Calculated properties

## MnB (I4_1/amd)
r2SCAN meta-GGA results
magnetic moment per atom: 1.09 μB/atom
observed: MnB (Pnma): saturation moment per atom 0.92 μB (10 K, vibrating sample magnetometry)

## KCuInCl6 (C2)
r2SCAN+U+rVV10 results
magnetic moment per atom: 0.11 μB/atom

## WMnPbO6 (P312), on the lattice of BaMnWO6
DFT (PBEsol) results
magnetic moment per atom: 0.33 μB/atom

## SnUNa2Te4 (P2/m)
r2SCAN+rVV10 results
magnetic moment per atom: 0.25 μB/atom

## FeLaSe3 (Pnma), spins ferromagnetic
DFT (PBEsol) results
magnetic moment per atom: 0.53 μB/atom

## Ag2FeSiS4 (Pc), spins up-down-up-down
DFT (PBEsol) results
magnetic moment per atom: 0.00 μB/atom

## Au6RhTi2 (C2/m)
r2SCAN meta-GGA results
magnetic moment per atom: 0.01 μB/atom

## Ba2ZnGeN (P21/m)
r2SCAN+rVV10 results
magnetic moment per atom: 0.08 μB/atom